DFT results

[r²SCAN] CrWP2 (space group Pmc21, No. 26): energy above the convex hull = 78 meV per atom, cohesive energy of the solid = 4.99 eV per atom, density of states at the Fermi level = 0.49 per eV per atom, bare electronic specific heat coefficient γ = 4.60 mJ/(mol K²), density = 9.01 g/cm3, spin-orbit-corrected formation energy per atom = -0.424 eV per atom
[r²SCAN] InPdY (space group P-62m, No. 189): isochoric molar heat capacity at 50 K = 34.2 J/(mol K), isochoric molar heat capacity at 100 K = 59.4 J/(mol K), isochoric molar heat capacity at 200 K = 70.5 J/(mol K), isochoric molar heat capacity at 298 K = 72.9 J/(mol K), isochoric molar heat capacity at 600 K = 74.4 J/(mol K), isochoric molar heat capacity at 1000 K = 74.7 J/(mol K)
[PBEsol+DMFT] IrRuO4 (space group Cmmm, No. 65): linear specific heat coefficient γ = 11.088 mJ/(mol K²)
[r²SCAN] PdRhYGe2 (space group P4/nmm, No. 129): energy above the convex hull = 24 meV per atom, cohesive energy of the solid = 5.16 eV per atom, density of states at the Fermi level = 0.36 per eV per atom, bare electronic specific heat coefficient γ = 4.30 mJ/(mol K²), density = 8.24 g/cm3
[r²SCAN] ordered CGe0.5Si3.5 (space group Imm2, No. 44): lowest zone-centre optic mode frequency (negative when imaginary) = 109.7 cm^-1, orientation-averaged linear thermal expansion coefficient αL(300 K) = 2.811 10⁻⁶/K, Grüneisen constant γ at 300 K = 0.522, isobaric heat capacity at 300 K = 93.80 J/(mol K), S(298.15 K) = 87.85 J/(mol K)
[r²SCAN] TiGeSe (space group P4/nmm, No. 129): energy above the convex hull = 51 meV per atom, cohesive energy of the solid = 4.55 eV per atom, density of states at the Fermi level = 0.24 per eV per atom, bare electronic specific heat coefficient γ = 1.68 mJ/(mol K²), density = 6.47 g/cm3
[PBEsol+DMFT] WNiP2 (space group P63/mmc, No. 194): linear specific heat coefficient γ = 2.456 mJ/(mol K²)
[PBEsol+DMFT] Ta6NiPt3 (space group Amm2): linear specific heat coefficient γ = 16.67 mJ/(mol K²)
[r²SCAN] CuAl3P2Se2 (space group P-4m2): orientation-averaged linear thermal expansion coefficient αL(300 K) = 5.710 10⁻⁶/K, Grüneisen constant γ at 300 K = 0.799, isobaric heat capacity at 300 K = 174.32 J/(mol K), S(298.15 K) = 212.80 J/(mol K)
[r²SCAN] D03 YMg3: lowest zone-centre optic mode frequency (negative when imaginary) = 181.5 cm^-1, orientation-averaged linear thermal expansion coefficient αL(300 K) = 16.85 10⁻⁶/K, Grüneisen constant γ at 300 K = 1.348, isobaric heat capacity at 300 K = 96.64 J/(mol K), S(298.15 K) = 130.60 J/(mol K)
[PBEsol+DMFT] GaNiV (space group I4mm, No. 107), (1 1 0) slab, film thickness 3.8 Å: linear specific heat coefficient γ = 22.668 mJ/(mol K²)
[r²SCAN] Sn2Co4YGe4 (space group I-42m, No. 121): energy above the convex hull = 65 meV per atom, cohesive energy of the solid = 4.32 eV per atom, density of states at the Fermi level = 0.36 per eV per atom, bare electronic specific heat coefficient γ = 9.2 mJ/(mol K²), density = 7.92 g/cm3, spin-orbit-corrected formation energy per atom = -0.226 eV per atom
[r²SCAN] LiRhGa5 (space group P4/mmm): energy above the convex hull = 31 meV per atom, cohesive energy of the solid = 3.39 eV per atom, density of states at the Fermi level = 0.34 per eV per atom, bare electronic specific heat coefficient γ = 5.67 mJ/(mol K²), density = 6.75 g/cm3
[r²SCAN+DMFT at 600 K with a fixed double counting] Fe4V9B2 (space group Cmmm, No. 65), double counting: fixed, bands: r2scan, kelvin: 600: proportion of states on the magnetic ions at the poorer edge of the DMFT band gap, defined as 0 if the gap is absent or set by a broad band = 0.00 %, electronic heat capacity coefficient by DMFT = 72 mJ/(mol K²)
[r²SCAN, harmonic, at constant volume] CuGeAsSe (space group R3m): harmonic heat capacity CV at 298 K (r2SCAN) = 94.0 J/(mol K)
[PBEsol, harmonic] Be2Co7Tb3 (space group R-3m, No. 166): PBEsol first phonon gap edge ratio (upper/lower, 1 if gapless) = 1.43, E_ZPE from PBEsol phonons = 38.6 meV per atom, PBEsol vibrational entropy S_vib at 298 K = 364 J/(mol K), volumetric heat capacity at 298 K (PBEsol, harmonic approximation) = 2.84 MJ/(m³·K)
[r²SCAN+U] V3ZnTl2F12 (space group C2/m, No. 12): energy above the convex hull = 11 meV per atom, density of states at the Fermi level = 0.14 per eV per atom, bare electronic specific heat coefficient γ = 5.8 mJ/(mol K²), density = 4.99 g/cm3, spin-orbit-corrected formation energy per atom = -2.789 eV per atom
[r²SCAN+rVV10, harmonic] (SF3)(BF4) (space group R3): first phonon band gap edge ratio from r2SCAN (upper/lower, 1 when there is no gap) = 1.62, r2SCAN zero-point vibrational energy = 79.0 meV per atom, S_vib(298 K, r2SCAN) = 216.0 J/(mol K)
[r²SCAN] PdScY (space group Pnma, No. 62): energy above the convex hull = 0.0 meV per atom, cohesive energy of the solid = 4.74 eV per atom, density of states at the Fermi level = 1.06 per eV per atom, bare electronic specific heat coefficient γ = 7.47 mJ/(mol K²), density = 5.81 g/cm3
[PBEsol+DMFT] CrAl12 (space group Im-3): linear specific heat coefficient γ = 9.79 mJ/(mol K²)
[PBEsol+DMFT] NiRu3Zr2Si3 (space group Amm2, No. 38): linear specific heat coefficient γ = 14.373 mJ/(mol K²)
[PBEsol+DMFT] RuCoCuAl (space group P4mm), +4.5% shear strain between [001] and [110]: linear specific heat coefficient γ = 19.188 mJ/(mol K²)
[r²SCAN] Ti4TaRu (space group C2/m): energy above the convex hull = 32 meV per atom, cohesive energy of the solid = 5.76 eV per atom, density of states at the Fermi level = 1.07 per eV per atom, bare electronic specific heat coefficient γ = 15.18 mJ/(mol K²), density = 8.04 g/cm3, spin-orbit-corrected formation energy per atom = -0.262 eV per atom
[r²SCAN] Ba2Sr3Au4 (space group P21/c): energy above the convex hull = 0.0 meV per atom, cohesive energy of the solid = 3.32 eV per atom, density of states at the Fermi level = 0.58 per eV per atom, bare electronic specific heat coefficient γ = 12.33 mJ/(mol K²), density = 7.44 g/cm3, spin-orbit-corrected formation energy per atom = -0.751 eV per atom
[PBEsol+DMFT] Mo4W3Ta2 (space group P-3m1, No. 164): linear specific heat coefficient γ = 8.235 mJ/(mol K²)
[first-order quasi-harmonic phonons in HSE06 (with r²SCAN's k-mesh correction)] α-dimagnesium tricarbide (Mg2C3): B_Reuss at 300 K from HSE06 = 89.8 GPa, mean linear thermal expansion coefficient from 300 to 1000 K calculated with HSE06 = 10.0 10⁻⁶/K, αL (directional avg., 300 K, HSE06) = 8.1 10⁻⁶/K, mode-averaged Gruneisen parameter ⟨γ⟩ from HSE06 at T = 300 K = 1.00, specific heat at constant pressure at 300 K calculated with HSE06 = 84.0 J/(mol K), thermal pressure coefficient γV at 300 K calculated with HSE06 = 2.20 MPa/K; vs measured: Mg2C3 (C2/m): bulk modulus 103 GPa (powder, X-ray diffraction in a diamond anvil cell)
[r²SCAN+rVV10] In5CaS8 (space group F-43m, No. 216): energy above the convex hull = 73 meV per atom, cohesive energy of the solid = 3.80 eV per atom, density of states at the Fermi level = 0.21 per eV per atom, bare electronic specific heat coefficient γ = 7.0 mJ/(mol K²), density = 4.26 g/cm3
[r²SCAN+rVV10] La2CaSe3 (space group P-3m1, No. 164): energy above the convex hull = 22 meV per atom, cohesive energy of the solid = 5.40 eV per atom, density of states at the Fermi level = 0.39 per eV per atom, bare electronic specific heat coefficient γ = 5.52 mJ/(mol K²), density = 5.60 g/cm3
[PBEsol+DMFT] Pd3Ir (space group Pm-3m, No. 221): linear specific heat coefficient γ = 11.764 mJ/(mol K²)
[r²SCAN] B2 LaMg (space group Pm-3m): entropy of lattice vibrations at 50 K = 14.6 J/(mol K), entropy of lattice vibrations at 100 K = 35.4 J/(mol K), entropy of lattice vibrations at 200 K = 64.8 J/(mol K), entropy of lattice vibrations at 298 K = 83.6 J/(mol K), entropy of lattice vibrations at 600 K = 117.8 J/(mol K), entropy of lattice vibrations at 1000 K = 143.0 J/(mol K); vs measured: standard entropy 22.35 cal/(mol K) (298 K)
[r²SCAN+U] ReMnPb2O6 (space group C2/m, No. 12): energy above the convex hull = 18 meV per atom, density of states at the Fermi level = 0.25 per eV per atom, bare electronic specific heat coefficient γ = 5.8 mJ/(mol K²), density = 9.57 g/cm3, spin-orbit-corrected formation energy per atom = -1.613 eV per atom
[PBEsol+DMFT] Fe2BaSbAs (space group I4mm, No. 107): linear specific heat coefficient γ = 13.200 mJ/(mol K²)